Simulation summary

* tetragonal perovskite O₃PbV, N_O (1-fold site), 1 of 18 replaced: GGA-PBEsol cell length a 3.767 angstrom, lattice parameter c 4.605 angstrom, average distance from the dopant atom to the nearest neighboring atom 1.648 angstrom, relative change in volume per atom -1.513 %
* Ga2S3 (R-3c): HSEsol computed electronic band gap 1.15 eV; vs experimental value: Ga2S3 (Cc): band gap 3.2 eV
* alpha-RbAlF4 (P4/mbm): HSE average volume per atom 14.1 Å³/atom; vs experimental value: volume 13.74 Å³/atom (diffraction)
* ordered LaBr₁.₅I₁.₅ (P6̄, #174): GGA-PBE average volume per atom 36.3 Å³/atom
* PbZn(110) slab (Pm3̄m, #221), t_film = 12.9 Å: MACE-MPA-0 (machine-learned potential) surface energy per unit area 0.30 J/m^2
* Br₂I₂K₂Ni (I4/mmm, #139): r²SCAN+rVV10 density ρ 4.08 g/cm3, energy relative to competing phases 32 meV atom⁻¹, E_coh per atom 3.05 eV/atom
* Na2CdCl4 (Cmmm): r²SCAN+rVV10 net spin moment 0.00 μB per atom
* CuF₃ (P6/mmm, #191): r²SCAN density ρ 3.61 g/cm3, E_coh per atom 3.26 eV/atom
* Bi₅Ce₃Ti (P6₃/mcm, #193): r²SCAN+rVV10 density ρ 9.75 g/cm3, energy relative to competing phases -27 meV atom⁻¹, E_coh per atom 4.27 eV/atom, density of states at the Fermi level 0.51 per eV per atom
* ordered Ge₀.₂₅Si₀.₇₅ (Fmm2, #42), under uniaxial strain of -1% in the [100] direction: r²SCAN E_strain 1.234 meV atom⁻¹, uniaxial stress σ (positive in tension) -1.771 GPa
* C₂HfNZr₂ (P3m1, #156): GGA-PBEsol lowest optical-branch frequency at the BZ center (negative for an imaginary mode) 120.4 cm^-1, basal-plane resistivity due to electron-phonon scattering at room temperature 9.785 μΩ-cm, c-axis resistivity due to electron-phonon scattering at room temperature 15.94 μΩ-cm, electron-phonon coupling strength λ 0.295, electronic mean free path ℓ at room temperature 14.52 nm
* LaBr (Pm-3m): GGA-PBE density ρ 6.67 g/cm3, energy relative to competing phases 274 meV atom⁻¹, E_coh per atom 3.90 eV/atom, density of states at the Fermi level 0.67 per eV per atom
* CWZr (P3m1, #156): GGA-PBE C13 128.1 GPa, C33 409.7 GPa, C44 68.84 GPa, Poisson's ratio (Voigt–Reuss–Hill average) 0.334, v_L (polycrystal) 5.470 km s⁻¹, isotropic aggregate V_S 2.729 km s⁻¹
* Cs3AlO3 (P21/c): r²SCAN net spin moment 0.00 μB per atom
* CdCsScTe₃ (Cmcm, #63): r²SCAN+rVV10 density ρ 5.33 g/cm3, energy relative to competing phases 11 meV atom⁻¹, E_coh per atom 3.47 eV/atom
* NaP₂Ta (R3̄m, #166): SevenNet-l3i5 (machine-learned potential) lowest optical-branch frequency at the BZ center (negative for an imaginary mode) 130.0 cm^-1
* B₃CaGe (P2/m, #10): GGA-PBE G-modulus 62 GPa, Young's modulus E 154 GPa
* As₂RaSr (P6̄2m, #189), temperature: 300: r²SCAN+rVV10 LTC in the direction of easiest heat flow at room temperature from the phonon Boltzmann equation at the r2SCAN level 1.88 W/m-K, r2SCAN BTE phonon thermal conductivity κ_ph in the direction of poorest heat conduction at room temperature 1.74 W/m-K, κ_ph anisotropy ratio (max/min, 300 K, r2SCAN-BTE) 1.08, Tr(κ_L)/3 of the isotopically pure material at room temperature (BTE, r2SCAN functional) 1.79 W/m-K, average phonon broadening relative to mode frequency at room temperature from the BTE with the r2SCAN functional 2.2 %, relative coherence contribution to the lattice thermal conductivity at room temperature (BTE, r2SCAN) 6 %
* KCu4Se3 (P4/mmm): r²SCAN plasma energy ħω_p (r2SCAN) 2.26 eV, 300 K resistivity of 8-nm-wide square nanowires calculated with the r²SCAN functional 89.1 μΩ-cm, electrical resistivity due to phonon scattering at 77 K, calculated with Ziman's formula and the r2SCAN functional 18.40 μΩ-cm, phonon-limited temperature coefficient of resistivity α (r2SCAN, 300 K) 0.34 % per K, r2SCAN Drude scattering time τ at room temperature 11.3 fs, resistivity anisotropy ρ_max/ρ_min 4.56
* Cl₆Hg₂Sn (I4̄, #82): r²SCAN+rVV10 average volume per atom 31.3 Å³/atom
* GaNiY(101) slab (Pnma, #62): RPBE DFT (RPBE) adsorption energy for N* -1.08 eV
* O₆Os₂Pb (R3̄m, #166): r²SCAN largest local moment 0.90 Bohr magnetons, magnetisation μ_0M 0.00 T, lowest energy among non-FM spin configurations, referenced to FM -137 meV per magnetic atom
* TiVC (R3m): MACE-MPA-0 (machine-learned potential) lowest optical-branch frequency at the BZ center (negative for an imaginary mode) 204.7 cm^-1
* Ag₃HgO₈P₂ (C2/m, #12): r²SCAN formation enthalpy -1.34 eV/atom